Hf2OsBeB (Pmc21) by a learned potential, harmonic, at constant volume, on a structure that the potential relaxed and DFT didn't -> harmonic heat capacity at 298 K by a learned potential 101.5 J/(mol K)
VO2F (Cc) by a learned potential, harmonic, at constant volume, on a structure that the potential relaxed and DFT didn't -> harmonic heat capacity at 298 K by a learned potential 72.8 J/(mol K)
Ba2Ir2S5 (Pca21) by PET-MAD, harmonic, at constant volume, on a structure that the potential relaxed and DFT didn't -> harmonic heat capacity at 298 K by a learned potential 202.5 J/(mol K)
Mg3SbP (P63cm) by PET-MAD, harmonic, at constant volume, on a structure that the potential relaxed and DFT didn't -> harmonic heat capacity at 298 K by a learned potential 114.0 J/(mol K)
MgMoO (P4/nmm) by PET-MAD, harmonic, at constant volume, on a structure that the potential relaxed and DFT didn't -> harmonic heat capacity at 298 K by a learned potential 61.5 J/(mol K)
CsPt9CuSiAs2 (Amm2) by a learned potential, harmonic, at constant volume, without any electrons' part, on a structure that the potential relaxed and DFT didn't -> harmonic heat capacity at 298 K by a learned potential 332 J/(mol K)
RbGdTi2O6 (Cmc21) by a learned potential, harmonic, at constant volume, without any electrons' part, on a structure that the potential relaxed and DFT didn't -> harmonic heat capacity at 298 K by a learned potential 195 J/(mol K)
Cs6Rb3Al3H4F14 (Immm) by a learned potential, harmonic, at constant volume, without any electrons' part, on a structure that the potential relaxed and DFT didn't -> harmonic heat capacity at 298 K by a learned potential 597 J/(mol K)
BaGe2O4 (P21/c) by PET-MAD, harmonic, at constant volume, on a structure that the potential relaxed and DFT didn't -> harmonic heat capacity at 298 K by a learned potential 137.2 J/(mol K)
Al2MoSe4 (R-3) by PET-MAD, harmonic, at constant volume, on a structure that the potential relaxed and DFT didn't -> harmonic heat capacity at 298 K by a learned potential 158.9 J/(mol K)
Bi2CuInO6 (C2/m) by PET-MAD, harmonic, at constant volume, on a structure that the potential relaxed and DFT didn't -> harmonic heat capacity at 298 K by a learned potential 211 J/(mol K)
Hf2TiN4 (Cmc21) by PET-MAD, harmonic, at constant volume, on a structure that the potential relaxed and DFT didn't -> harmonic heat capacity at 298 K by a learned potential 129.5 J/(mol K)
Mg5CBi2 (Cmcm) by PET-MAD, harmonic, at constant volume, on a structure that the potential relaxed and DFT didn't -> harmonic heat capacity at 298 K by a learned potential 179.2 J/(mol K)
Ge2TeS6 (C2) by PET-MAD, harmonic, at constant volume, on a structure that the potential relaxed and DFT didn't -> harmonic heat capacity at 298 K by a learned potential 200.7 J/(mol K)
Y2Ni2O5 (Pmc21) by PET-OMat, harmonic, at constant volume, on a structure that the potential relaxed and DFT didn't -> harmonic heat capacity at 298 K by a learned potential 186.3 J/(mol K)
Ge3Sb4 (P21/m) by PET-MAD, harmonic, at constant volume, on a structure that the potential relaxed and DFT didn't -> harmonic heat capacity at 298 K by a learned potential 166.6 J/(mol K)
divanadium pentoxide (V2O5) (C2/m) by a learned potential, harmonic, at constant volume, on a structure that the potential relaxed and DFT didn't -> harmonic heat capacity at 298 K by a learned potential 123.9 J/(mol K) [expt.: V2O5 (Pmmn): heat capacity = 127.7 J/(mol K) (298 K)]
Nb8Si (C2/m) by PET-MAD, harmonic, at constant volume, on a structure that the potential relaxed and DFT didn't -> harmonic heat capacity at 298 K by a learned potential 210.6 J/(mol K)
Sr4SiSe2 (C2/m) by PET-MAD, harmonic, at constant volume, on a structure that the potential relaxed and DFT didn't -> harmonic heat capacity at 298 K by a learned potential 169.4 J/(mol K)
Zr3SiO8 (I-42m) by a learned potential, harmonic, at constant volume, without any electrons' part, on a structure that the potential relaxed and DFT didn't -> harmonic heat capacity at 298 K by a learned potential 208 J/(mol K)
Ca3Ti3Cu4 (Pmmn) by PET-MAD, harmonic, at constant volume, on a structure that the potential relaxed and DFT didn't -> harmonic heat capacity at 298 K by a learned potential 237 J/(mol K)
CaBe8N6 (C2/m) by a learned potential, harmonic, at constant volume, without any electrons' part, on a structure that the potential relaxed and DFT didn't -> harmonic heat capacity at 298 K by a learned potential 204 J/(mol K)
Sc3S4 (C2/m) by a learned potential, harmonic, at constant volume, on a structure that the potential relaxed and DFT didn't -> harmonic heat capacity at 298 K by a learned potential 154.7 J/(mol K)
Sc2MoO5 (C2/m) by PET-MAD, harmonic, at constant volume, on a structure that the potential relaxed and DFT didn't -> harmonic heat capacity at 298 K by a learned potential 153.6 J/(mol K)
chromium orthoniobate (CrNbO4) (Pnc2) by a learned potential, harmonic, at constant volume, on a structure that the potential relaxed and DFT didn't -> harmonic heat capacity at 298 K by a learned potential 107.4 J/(mol K)
Na3Mg6AlP6O24 (R-3c), element: Mg by a learned potential, harmonic, at constant volume, on a structure that the potential relaxed and DFT didn't -> harmonic heat capacity at 298 K by a learned potential 648 J/(mol K)
wurtzite magnesium monoxide (MgO) by a learned potential, harmonic, at constant volume, without any electrons' part, on a structure that the potential relaxed and DFT didn't -> harmonic heat capacity at 298 K by a learned potential 35.6 J/(mol K) [expt.: MgO (Fm-3m): heat capacity = 37.38 J/(mol K) (300 K)]
BiSb2Se5 (Pnnm) by PET-MAD, harmonic, at constant volume, on a structure that the potential relaxed and DFT didn't -> harmonic heat capacity at 298 K by a learned potential 193.6 J/(mol K)
CaTiSiO5 (P21/c), element: Ca by a learned potential, harmonic, at constant volume, without any electrons' part, on a structure that the potential relaxed and DFT didn't -> harmonic heat capacity at 298 K by a learned potential 136.8 J/(mol K) [expt.: heat capacity = 138.9 J/(mol K) (298.15 K, evaluated compilation)]
BaPdAl2O5 (Cmcm) by PET-MAD, harmonic, at constant volume, on a structure that the potential relaxed and DFT didn't -> harmonic heat capacity at 298 K by a learned potential 162.9 J/(mol K)
La3CuO5 (P21/m) by PET-MAD, harmonic, at constant volume, on a structure that the potential relaxed and DFT didn't -> harmonic heat capacity at 298 K by a learned potential 192.6 J/(mol K)
MgRu2Te5 (Pmn21) by PET-MAD, harmonic, at constant volume, on a structure that the potential relaxed and DFT didn't -> harmonic heat capacity at 298 K by a learned potential 190.4 J/(mol K)